- MgInBi [F4̄3m, No. 216]: HSEsol volume per atom 28.4 A^3/atom
- Li2TiI6 [R-3]: rVV10 volume per atom 32.4 A^3/atom
- BaYCo₄O₇ [Cmc2₁, No. 36]: r2SCAN+U volume per atom 13.7 A^3/atom [experiment: BaYCo4O7 (P63mc): volume = 13.54 Å³/atom (diffraction)]
- CaYPdCu [Amm2]: DFT-r2SCAN volume per atom 22.6 A^3/atom
- Ti4CN2 [I-4m2]: DFT-HSE06 volume per atom 10.8 A^3/atom
- FeAlCrO₄ [C2/c, No. 15]: r2SCAN+U volume per atom 10.1 A^3/atom
- BiHfSnO₆ [P4₂nm, No. 102]: DFT-r2SCAN volume per atom 13.3 A^3/atom
- ErMn₂H₆ [F4̄3m, No. 216]: DFT-r2SCAN volume per atom 7.9 A^3/atom
- ScSbSe₃ [P2₁/m, No. 11], ε_biax = -0.8% in the (001) plane: HSE06+D3 volume per atom 26.3 A^3/atom
- Mg₈RuCu₂ [Immm, No. 71]: DFT-r2SCAN volume per atom 18.0 A^3/atom
- Au₂In₃ [P3̄m1, No. 164]: DFT-PBEsol volume per atom 22.6 A^3/atom
- KUNb₆Cl₁₈ [R3, No. 146]: r2SCAN+U volume per atom 25.6 A^3/atom
- Bi2Sn2Te5 [P-3m1]: r2SCAN+rVV10 volume per atom 33.5 A^3/atom
- Y2CuGa [P4/mmm]: DFT-r2SCAN volume per atom 21.9 A^3/atom
- SrAgAl [Pnma, No. 62]: DFT-r2SCAN volume per atom 24.7 A^3/atom
- B11 TiAu [P4/nmm], +0.8% uniaxial strain along [001]: SCAN volume per atom 16.5 A^3/atom [experiment: unstrained TiAu (Pm-3m): volume = 17.23 Å³/atom (diffraction)]
- Sr5GeP2 [C2/c]: DFT-HSE06 volume per atom 32.1 A^3/atom
- rocksalt PbSe [Fm3̄m, No. 225]: r2SCAN+rVV10 volume per atom 29.0 A^3/atom [experiment: volume = 28.45 Å³/atom (120 K, diffraction)]
- Ta5W4Cu [P4/mmm]: DFT-PBEsol volume per atom 16.2 A^3/atom
- Na₃Y₃NpS₈ [R3̄m, No. 166]: DFT-r2SCAN volume per atom 24.4 A^3/atom
- MgZn4O5 [Immm], +2% biaxial strain in the (001) plane: DFT-r2SCAN volume per atom 9.9 A^3/atom
- BaCu₂InSn [I4̄m2, No. 119]: DFT-PBEsol volume per atom 22.8 A^3/atom
- Sc₆Zn₃Ga [P2₁/m, No. 11]: DFT-r2SCAN volume per atom 19.7 A^3/atom
- BiS [Cm, No. 8]: r2SCAN+rVV10 volume per atom 27.4 A^3/atom
- Mg₂GaSbN₄ [I4̄2m, No. 121]: DFT-r2SCAN volume per atom 12.8 A^3/atom
- Cu₂SiO₄ [P4₂/nnm, No. 134]: r2SCAN+U volume per atom 11.1 A^3/atom
- W₂SiGe [Cmmm, No. 65]: DFT-r2SCAN volume per atom 14.9 A^3/atom
- Ca₂MnAs₂ [Cmc2₁, No. 36]: DFT-r2SCAN volume per atom 24.4 A^3/atom
- Au₃AgZn₂ [P4/mmm, No. 123]: MACE-MPA-0 (machine-learned potential) volume per atom 16.8 A^3/atom
- UGeO₄ [I4₁/amd, No. 141]: r2SCAN+U volume per atom 13.7 A^3/atom [experiment: UGeO4 (I41/a): volume = 12.09 Å³/atom (diffraction)]
- Pt₃Zn₅Sn₂ [P6₃mc, No. 186]: DFT-r2SCAN volume per atom 17.2 A^3/atom
- VSnS₂Se₂ [Pm, No. 6], ε_biax = +1.5% in the (100) plane: DFT (LDA) volume per atom 20.7 A^3/atom